{"compound": "U(C2O4)2·2H2O", "space_group": "C2/c, #15", "method": "r2SCAN+rVV10", "cell volume per atom [Å3/atom]": 10.6}
{"compound": "Fe6BN2", "space_group": "P-31m, #162", "system": "under 15 GPa pressure", "method": "GGA-PBEsol", "cell volume per atom [Å3/atom]": 8.8}
{"compound": "PbInFe2", "space_group": "Imm2, #44", "method": "SOGGA11", "cell volume per atom [Å3/atom]": 19.6}
{"compound": "CuNi6Os", "space_group": "P4/mmm, #123", "method": "GGA-PBEsol", "cell volume per atom [Å3/atom]": 10.9}
{"compound": "B4CO4", "space_group": "I-4, #82", "system": "under 2.5 GPa pressure", "method": "r²SCAN", "cell volume per atom [Å3/atom]": 6.6}
{"compound": "SrAl2C2", "space_group": "P-3m1", "system": "-0.5% biaxial strain in the (0001) plane", "method": "PET-OMat-S (machine-learned potential)", "cell volume per atom [Å3/atom]": 14.2}
{"compound": "Al5N2SbP2", "space_group": "Cm", "method": "WC", "cell volume per atom [Å3/atom]": 17.0}
{"compound": "ZnNiPtHf", "space_group": "F-43m, #216", "method": "PET-OMat-S (machine-learned potential)", "cell volume per atom [Å3/atom]": 15.4}
{"compound": "C7H4F2O2", "space_group": "P21/c", "method": "r2SCAN+rVV10", "cell volume per atom [Å3/atom]": 9.9}
{"compound": "PbScBa6O2", "space_group": "P4/mmm, #123", "system": "P4/mmm atomic arrangement with 67% mixed pairs", "method": "GGA-PBEsol", "cell volume per atom [Å3/atom]": 32.1}
{"compound": "NiMo", "space_group": "Pmma, #51", "method": "HSE", "cell volume per atom [Å3/atom]": 12.7}
{"compound": "ZnIrCaGe2", "space_group": "I-4m2, #119", "method": "r²SCAN", "cell volume per atom [Å3/atom]": 18.2}
{"compound": "UCaLiF8", "space_group": "I-4, #82", "method": "r2SCAN+U", "cell volume per atom [Å3/atom]": 13.6}
{"compound": "Fe2Mo3N", "space_group": "P4_132, #213", "method": "r²SCAN", "cell volume per atom [Å3/atom]": 12.5}
{"compound": "Y6C3Cl5", "space_group": "C2/m, #12", "method": "r²SCAN", "cell volume per atom [Å3/atom]": 21.2}
{"compound": "Al2Ti4ON", "space_group": "P-3m1, #164", "method": "r²SCAN", "cell volume per atom [Å3/atom]": 12.9}
{"compound": "Sn2AlY5", "space_group": "I4/mcm, #140", "method": "r²SCAN", "cell volume per atom [Å3/atom]": 28.5}
{"compound": "CdO2", "space_group": "Cmce", "method": "r²SCAN", "cell volume per atom [Å3/atom]": 12.2}
{"compound": "LiCu3TiTe4", "space_group": "P-43m", "method": "HSE", "cell volume per atom [Å3/atom]": 25.5}
{"compound": "NbCaSbO6", "space_group": "P-31c, #163", "method": "r²SCAN", "cell volume per atom [Å3/atom]": 13.4}
{"compound": "SrMgBr2", "space_group": "R-3m", "method": "MACE-MPA-0 (machine-learned potential)", "cell volume per atom [Å3/atom]": 51.5}
{"compound": "NaCrSe2", "space_group": "P-3m1", "experiment": "NaCrSe2 (R-3m): volume = 20.50 Å³/atom (300 K, diffraction)", "method": "MACE-MPA-0 (machine-learned potential)", "cell volume per atom [Å3/atom]": 21.3}
{"compound": "CoAgSb2", "space_group": "P-3m1", "method": "GGA-PBEsol", "cell volume per atom [Å3/atom]": 19.5}
{"compound": "ordered Sr0.75Ca0.25Ag2", "space_group": "Cm, #8", "method": "DFT-LDA", "cell volume per atom [Å3/atom]": 22.9}
{"compound": "Ga2Y4O9", "space_group": "P2_1/c, #14", "method": "r²SCAN", "cell volume per atom [Å3/atom]": 14.0}
{"compound": "ordered Hf0.5Ti0.5B2", "space_group": "P6/mmm, #191", "system": "superlattice with 1/1 periodicity", "method": "TPSS", "cell volume per atom [Å3/atom]": 9.1}
{"compound": "Al2Mg2S2Se3", "space_group": "P-3m1, #164", "system": "-4.5% axial strain in the [1-100] direction", "method": "PBEsol+D4+SOC", "cell volume per atom [Å3/atom]": 20.8}
{"compound": "V7CuAg8F48", "space_group": "C2/m, #12", "method": "r²SCAN", "cell volume per atom [Å3/atom]": 14.8}
{"compound": "Mg2SrBa2", "space_group": "Cmmm, #65", "method": "r²SCAN", "cell volume per atom [Å3/atom]": 45.1}
{"compound": "AlNi2Ba", "space_group": "C2/m, #12", "method": "r²SCAN", "cell volume per atom [Å3/atom]": 25.2}
{"compound": "C12H12AgNO3S", "space_group": "P2_1, #4", "method": "r2SCAN+rVV10", "cell volume per atom [Å3/atom]": 9.7}
{"compound": "NbAg2SbO6", "space_group": "R3, #146", "method": "r²SCAN", "cell volume per atom [Å3/atom]": 13.7}